DFT results

compound	space group	system	theory	remark	result	measured
Ba3 Sb3 Y1	C2/c, #15	-	r²SCAN+rVV10	-	average volume per atom 38.6 A^3/atom	-
Ni1 Sc4 Zr1	P4/mmm, #123	-	DFT (r2SCAN)	metallic, and in good metals electrons carry most of the heat	bulk-to-shear modulus ratio 2.24; vl 5.10 km/s; transverse speed of sound 2.70 km/s; mean sound speed 3.02 km/s; Debye temperature θD 322 K; minimum lattice thermal conductivity κ_min 0.75 W m⁻¹ K⁻¹	-
Al1 Bi1 Ga2 Se6	C2/c, #15	at 300 K	r²SCAN+rVV10	-	median speed of heat-carrying phonons along the lowest-κ direction 1.2 km/s; median relaxation time of heat-carrying phonons along the lowest-κ direction 38 ps	-
Cr1 Ta1 Ti1	Imma, #74	-	DFT (r2SCAN)	-	titanium electric field gradient (Vzz) 2.16 ×10²¹ V/m²; η of the EFG at Ti 0.59; magnitude of e²qQ/h at the Ti site 12.9 MHz; max. NQR freq. (Ti) 2.66 MHz; tantalum electric field gradient (Vzz) -12.7 ×10²¹ V/m²; η of the EFG at Ta 0.48	-
CaAgZnGa2	I-4m2	-	DFT (r2SCAN)	-	Ca 3d partial density of states at the Fermi level per eV per Ca atom 0.41; Ag 4d partial density of states at the Fermi level per eV per Ag atom 0.083; Zn 3d partial density of states at the Fermi level per eV per Zn atom 0.015; Ga 4s partial density of states at the Fermi level per eV per Ga atom 0.049; Ga 4p partial density of states at the Fermi level per eV per Ga atom 0.57	-
Au3 In1 Zr4	P4/mmm, #123	-	SevenNet-0 (machine-learned potential)	-	frequency of the lowest Γ-point optical mode (negative values denote imaginary frequencies) 26.73 cm^-1	-
Al1 Ga2 N3	Imm2, #44	substitutional nickel impurity at the gallium site (Ni_{Ga}), in the growth that favours it most	r²SCAN with HSE06 band edges	-	ΔEf(q = +3) with the Fermi energy at the VBM 2.88 eV; ΔEf(q = +2) with the Fermi energy at the VBM 2.63 eV; ΔEf(q = +1) with the Fermi energy at the VBM 2.69 eV; ΔEf(q = 0) with the Fermi energy at the VBM 3.26 eV; ΔEf(q = -1) with the Fermi energy at the VBM 5.57 eV; ΔEf(q = -2) with the Fermi energy at the VBM 9.80 eV	-
a-HfO2 with an AgPt overlayer	-	-	r²SCAN with HSE06 band edges	a learned potential made the glass; doubtful	Schottky barrier Φp 3.453 eV	-
Cs1 Cu1 S4	P212121, #19	positive charge carriers (holes)	HSE06 with spin–orbit coupling	The holes are so heavy that they may hop rather than move in bands, which the calculation assumes	thermoelectric power (TEP) at 300 K with doping of 1e+18 per cubic centimetre 732 μV K⁻¹; thermoelectric power (TEP) at 300 K with doping of 1e+19 per cubic centimetre 534 μV K⁻¹; thermoelectric power (TEP) at 300 K with doping of 1e+20 per cubic centimetre 337 μV K⁻¹; thermoelectric power (TEP) at 300 K with doping of 1e+21 per cubic centimetre 147 μV K⁻¹	-
As1 Ba1 Nb1 O6	P312, #149	-	hybrid DFT (HSE06)	-	calculated direct band gap 3.71 eV; calculated electronic band gap Eg with SOC included 3.70 eV	-
Sr2Au4Al3Sn	P-4m2	-	DFT (r2SCAN)	-	bulk modulus 79 GPa	-
chalcopyrite CdSnP2	I-42d	-	derived from AMSET without the carriers' screening of phonons (r²SCAN's bands fitted to HSE06's, with spin-orbit coupling), and from the phonons' Boltzmann equation (r²SCAN+rVV10)	-	ZT_max (p-type, T = 600 K, κph scaled from 300 K) 0.259	-
Co2 Ga2 Ir1 Mn2 Pd1	P-4m2, #115	-	LAK	doubtful: it includes the strain energy of another functional's geometry	formation energy per atom -0.39 eV per atom	-
uraninite (uranium dioxide)	-	-	hybrid DFT (HSE06)	-	highest U on-site moment magnitude within atom-centered spheres 1.72 μ_B	ordered moment 1.74 μB (fluorite, for U, 5 K)
Ag3 Cu1 Se2	Ibam, #72	-	DFT (r2SCAN)	-	pressure coefficient of the band gap dE_g/dP -245 meV/GPa; calculated bandgap volume deformation potential αV 7.14 eV; calculated hydrostatic deformation potential of the lowest direct gap (dE/d ln V) 10.0 eV; K 29.1 GPa	-
Al2 As1 P1	P3m1, #156	-1.2% biaxial strain in the (0001) plane	DFT (PBEsol)	without LO-TO splitting	maximum zone-center phonon frequency (no LO-TO splitting) 423 cm^-1	-